{"compound": "CdInPS", "space_group": "R3m", "system": "S on P's site, in the growth that favours it most", "method": "r²SCAN+rVV10 with HSE06 band edges", "formation energy with Fermi level at valence band top (charge +1) [eV]": -0.96, "formation energy with Fermi level at valence band top (charge 0) [eV]": 0.60}
{"compound": "orthorhombic C1 La11 Ru36 Si23 Y1", "space_group": "Amm2", "method": "DFT-r2SCAN", "volume [Å³ per atom]": 16.5}
{"compound": "rhombohedral ordered Ga0.5Al1.5O3", "space_group": "R-3", "method": "DFT-r2SCAN", "Frohlich coupling (hole)": 5.0, "Frohlich coupling (electron)": 1.6}
{"compound": "Ge6SiC", "space_group": "R3m", "method": "DFT-r2SCAN", "lattice constant a [Å]": 3.821, "lattice constant c [Å]": 37.41, "density [g/cm³]": 5.011, "mean distance to the nearest neighbour [Å]": 2.246, "shortest distance from Si to its first shell of neighbours [Å]": 1.889, "longest distance from Si to its first shell of neighbours [Å]": 1.889}
{"compound": "orthorhombic Ga1 N1 O1 Zn1", "space_group": "Pca21", "system": "V_N, at the chemical potentials of the host's decomposition phases", "method": "r²SCAN with HSE06 band edges", "remark": "further charges may be stable", "formation energy with Fermi level in mid gap [eV]": 1.33}
{"compound": "Fm-3m NbN(100) on P63/mmc SrAgP(10-14)", "method": "r²SCAN+rVV10", "remark": "this method failed a lab check: work of separation", "work of separation [J/m²]": 0.94}
{"compound": "orthorhombic As1 N1 Sr1 Zn2", "space_group": "Cmcm", "method": "DFT-r2SCAN", "electronic permittivity": 14.5, "ionic permittivity": 37.8, "refractive index": 3.80, "birefringence": 0.845, "reflectance below the gap": 0.341, "electronic polarisability [Å³ per formula unit]": 17.1}
{"compound": "rhombohedral potassium metathioborate", "space_group": "R-3c", "method": "DFT-r2SCAN", "hole mass (in the ab plane) [m_e]": 0.96, "hole mass (along c) [m_e]": 5.1}
{"compound": "monoclinic ordered Rb2AuI0.5Br0.5", "space_group": "P2/m", "method": "r²SCAN+rVV10", "formation energy [eV per atom]": -0.99}
{"compound": "triclinic Cd1 O14 P4 V2", "space_group": "P-1", "system": "600 K", "method": "r²SCAN+U", "median free path (heat carriers) [nm]": 1.3, "median speed (heat carriers) [km/s]": 2.4, "median lifetime (heat carriers) [ps]": 0.55}
{"compound": "orthorhombic ordered Cd0.5Zn0.5Se", "space_group": "Pmc21", "method": "DFT-HSE06", "calculated band gap [eV]": 1.82, "experiment": "Cd0.5Zn0.5Se (alloy, F-43m): band gap = 2.1 eV (experimental value quoted from Adachi's 2009 compilation)"}
{"compound": "monoclinic silicon", "space_group": "C2/m", "method": "DFT-r2SCAN", "bulk over shear modulus": 1.49, "longitudinal sound speed [km/s]": 8.67, "transverse sound speed [km/s]": 5.16, "mean sound speed [km/s]": 5.71, "Debye temperature [K]": 616, "minimum lattice thermal conductivity [W/(m K)]": 1.4, "experiment": "Si (Fd-3m): longitudinal speed of sound = 8.929 km/s (298 K, quasi-isotropic); Si (cubic, Fd-3m): transverse speed of sound = 5.3 km/s; Si (diamond, Fd-3m): Debye temperature = 650 K"}